First-principles data

r2SCAN run on InZnMg₂LiO₅ in No. 1 finished: formation energy per atom = -2.23 eV atom⁻¹
r2SCAN run on LaSiO₃F in No. 190 finished: main Raman peak position = 996 1/cm, area percentage of the strongest Raman peak = 10, differential Raman cross section per unit volume of the strongest line = 18 ×10⁻⁹ per cm per sr, Raman scattering efficiency integrated over the whole spectrum = 180 ×10⁻⁹ per cm per sr, ⟨ε∞⟩ = 3.11
r2SCAN run on LiBiF4 in I41/a, at 300 K finished: median mean free path of heat-carrying phonons = 22 nm, median group velocity vg of the heat carriers = 2.0 km s⁻¹, thermal-conductivity-weighted median phonon lifetime = 8.9 ps
HSE06 run on zirconium(IV) oxide in No. 85 finished: calculated Eg (direct) = 5.22 eV, calculated band gap including spin-orbit coupling = 5.02 eV; vs expt.: ZrO2 (monoclinic, P21/c): smallest direct gap 5.3 eV (electron energy loss spectroscopy); ZrO2 (phase not stated): band gap 5.8 eV
HSE12 run on SnGa₂Co₂ in No. 164 finished: elastic stiffness c33 = 310.9 GPa, elastic stiffness c44 = 49.33 GPa, Voigt-Reuss-Hill Poisson ratio ν_VRH = 0.316, longitudinal wave velocity of the polycrystalline aggregate = 5.267 km s⁻¹, polycrystalline shear wave velocity = 2.731 km s⁻¹, θD^el = 373.5 K
PBEsol run on barium dicarbide in No. 12 finished: formation energy per atom = 0.13 eV atom⁻¹; vs expt.: BaC2 (I4/mmm): formation enthalpy -17.7 kcal/mol (298 K)
r2SCAN run on Pt₄PbSr₄O₁₁ in No. 2 finished: energy separation between the two highest valence bands = 0.00 eV
r2SCAN+rVV10 run on ruthenium monosulfide in No. 129 finished: electric field gradient Vzz at Ru = 3.03 ×10²¹ V/m², quadrupole asymmetry parameter for ruthenium = 0.00, magnitude of the Ru quadrupole coupling constant = 33.7 MHz, highest Ru NQR frequency = 10.1 MHz, electric field gradient Vzz at S = -6.42 ×10²¹ V/m², quadrupole asymmetry parameter for sulfur = 0.00
r2SCAN run on Ti₄AuN₃ in No. 194 finished: formation energy per atom = -1.59 eV atom⁻¹
r2SCAN run on Sc5Sb4Se in I4/m, on the lattice of Sc5Sb4Te finished: bulk elastic modulus = 62 GPa
vdW-DF2 run on PtZr3S6Se2 in R-3m finished: formation energy per atom = -1.27 eV atom⁻¹
r2SCAN run on CrB-type strontium monogermanide in No. 63 finished: resistivity ρ at 300 K = 36.0 uOhm cm